Simulation summary

| compound | space group | system | functional | theoretical smallest direct gap [eV] | experiment |
|---|---|---|---|---|---|
| altaite (PbTe) | - | (0 0 1) slab, 16.1-Å-thick slab | PBE | 0.810 | bulk PbTe (rocksalt, Fm-3m): smallest direct gap 0.32 eV (300 K) |
| LiO3Br | R3m | - | HSE06 | 5.343 | - |
| B2NP | P-4m2 | uniaxially strained by +4.5% along [001], zero transverse strain | r2SCAN | 0.854 | - |
| zinc-blende BP | F-43m | - | PW91 | 3.448 | BP (F-43m): smallest direct gap 4.25 eV (film, photo- and electroreflectance) |
| Bi3SbS2Te4 | Cm | isolated sheet, thickness of 2 layers | rVV10 | 0.546 | - |
| LiI | P63mc | +3% shear strain between [11-20] and [0001] | r2SCAN | 5.090 | LiI (P63mc): optical gap 6.12 eV (film, exciton spectrum) |
| wurtzite ZnS | - | 5 GPa | GW (G0W0@PBE) | 3.712 | ZnS (2H, P63mc) at ambient pressure: band gap 3.91 eV (2 K, gap at Gamma) |
| Li3Sb | Fm-3m | +1.6% biaxial strain in the (001) plane, other dimensions held | HSE06@PBE | 2.835 | Li3Sb (Fm-3m): smallest direct gap 3.1 eV (film, optical) |